DFT results

WLiF5 (space group C2/c, monoclinic) by r2SCAN+U -> energy above hull (E_hull) 11 meV per atom, density 4.83 g/cm^3
lithium orthotantalate (space group Pmn2_1, orthorhombic) by PBE0 -> calculated band gap 7.76 eV [experiment: Li3TaO4 (alloy, Fm-3m): band gap = 4.65 eV]
Ba4OI6 (space group P6_3mc, hexagonal) by r2SCAN+rVV10 -> average self-force constant of Ba 66 N/m, average self-force constant of O 80 N/m, average self-force constant of I 39 N/m
MnTi6P2 (space group P31m, trigonal), W_{Ti} center (12-fold site), 1 in every 18 substituted by hybrid DFT (HSE06) (remark: doubtful: the cells may differ in a second way, such as a distortion that only some of them made, so their differences needn't come from the stated change) -> electronic density of states near the Fermi level (within about 0.4 eV) 0.562 states/eV per atom
Au3Pd4Sc (space group I4/mmm, tetragonal) by DFT (r2SCAN) -> volume 16.3 Å^3/atom
Ga3Ta2Hf4C3 (space group C2/c, monoclinic) by DFT (r2SCAN) -> intraband plasma frequency 2.89 eV, rms band velocity at the Fermi level 4.21 ×10⁵ m/s, product of resistivity and mean free path 27.4 ×10⁻¹⁶ Ω m², ωp,min 2.32 eV, largest intraband plasma frequency 3.17 eV, product of resistivity and electron mean free path along the most favourable axis 25.2 ×10⁻¹⁶ Ω m²
Cu4Ni (space group I4/mmm) by EAM (force field) (remark: without LO-TO splitting) -> top zone-centre optical mode 276 cm^-1
Y3ZrZn4 (space group P4/mmm) by DFT (r2SCAN) -> G 37.1 GPa, Young's modulus of elasticity 95.3 GPa, Poisson's ratio 0.29, density 5.99 g/cm^3, hydrostatic bulk modulus 74.0 GPa, elastic anisotropy index Aᵁ 1.1
Hf3CoAl3Ge2 (space group P-62m) by DFT (r2SCAN) -> color coordinate L* 77, a* 1, b* value 2, C* value in CIELAB color space 2
GaBP2 (space group R3m, rhombohedral) by DFT (LDA) -> volume 15.3 Å^3/atom
B31 rhodium silicide by DFT (r2SCAN) (remark: may be too low, without LO-TO splitting) -> phonon cut-off frequency ν_max 438 cm^-1
CaP2S6 (space group C2/c), at 600 K by DFT (r2SCAN) -> lattice contribution to the thermal conductivity parallel to a 0.58 W/m·K, phonon thermal conductivity along b 0.58 W/m·K, κph ∥ c 1.0 W/m·K